{"formula": "CsCl-type RuSi", "xc": "PET-OMAD-S (machine-learned potential)", "cell volume per atom [A^3/atom]": 12.3}
{"formula": "Ba2CoSbO6", "sg": "P4mm, No. 99", "xc": "r2SCAN", "cell volume per atom [A^3/atom]": 13.4}
{"formula": "CsCuO2", "sg": "Cmcm", "xc": "HSE06", "cell volume per atom [A^3/atom]": 22.1, "experiment": "volume = 21.59 Å³/atom (diffraction)"}
{"formula": "AgSe", "sg": "Fm-3m, No. 225", "xc": "r2SCAN", "cell volume per atom [A^3/atom]": 20.5}
{"formula": "Co3Au3Zn2Ga4", "sg": "P4/mmm", "xc": "r2SCAN", "cell volume per atom [A^3/atom]": 13.8}
{"formula": "ErRh2Cd", "sg": "Fm-3m, No. 225", "xc": "r2SCAN", "cell volume per atom [A^3/atom]": 17.5}
{"formula": "La2SbO2", "sg": "Cmce, No. 64", "xc": "PBE", "cell volume per atom [A^3/atom]": 23.7}
{"formula": "Al2AsSb", "sg": "P3m1, No. 156", "xc": "PET-MAD-S 1.6 (machine-learned potential)", "cell volume per atom [A^3/atom]": 26.2}